silicon (Si) by GGA-PBEsol → polycrystalline Poisson's ratio ν (Hill average) 0.231, Vickers hardness HV from an empirical formula 9.305 GPa, longitudinal sound velocity vl (polycrystalline) 8.696 km s⁻¹, isotropic aggregate VS 5.145 km s⁻¹, θD from elastic constants 624.8 K [experimental value: Poisson's ratio = 0.223, Knoop hardness = 1150 kgf/mm², or 11.28 GPa (diamond, 300 K), longitudinal speed of sound = 9 km/s (293 K), transverse speed of sound = 5.33 km/s, Debye temperature = 640 K (bulk value)]
MgO in Fm-3m by r²SCAN → polycrystalline Poisson's ratio ν (Hill average) 0.182, longitudinal sound velocity vl (polycrystalline) 9.892 km s⁻¹, isotropic aggregate VS 6.170 km s⁻¹, θD from elastic constants 965.2 K [experimental value: Poisson's ratio = 0.183 (300 K, isotropic average from single-crystal constants), longitudinal speed of sound = 9.699 km/s (rock salt, 298 K, Hill average from single-crystal constants, ultrasonic pulse), transverse speed of sound = 6.039 km/s (rock salt, 293 K, Hill average of single-crystal constants, resonance), Debye temperature = 946 K (periclase, single crystal)]
rock-salt PbTe in Fm-3m by rev-vdW-DF2 → polycrystalline Poisson's ratio ν (Hill average) 0.247, longitudinal sound velocity vl (polycrystalline) 3.017 km s⁻¹, isotropic aggregate VS 1.749 km s⁻¹, θD from elastic constants 175.0 K [experimental value: Poisson's ratio = 0.256 (isotropic average of measured elastic constants), longitudinal speed of sound = 2807 m/s, transverse speed of sound = 1600 m/s (NaCl type), Debye temperature = 125 K (cubic, single crystal)]
Zr4CN3 in Pm-3m by GGA-PBEsol → polycrystalline Poisson's ratio ν (Hill average) 0.226, longitudinal sound velocity vl (polycrystalline) 8.279 km s⁻¹, isotropic aggregate VS 4.925 km s⁻¹, θD from elastic constants 708.7 K
gallium phosphide (GaP), +0.8% (001) biaxial strain by GGA-PBEsol → polycrystalline Poisson's ratio ν (Hill average) 0.235, longitudinal sound velocity vl (polycrystalline) 6.072 km s⁻¹, isotropic aggregate VS 3.572 km s⁻¹, θD from elastic constants 432.4 K [experimental value: unstrained GaP (F-43m): Poisson's ratio = 0.305 (298 K), longitudinal speed of sound = 6.32 km/s (298 K), transverse speed of sound = 3.75 km/s, Debye temperature = 446 K (300 K)]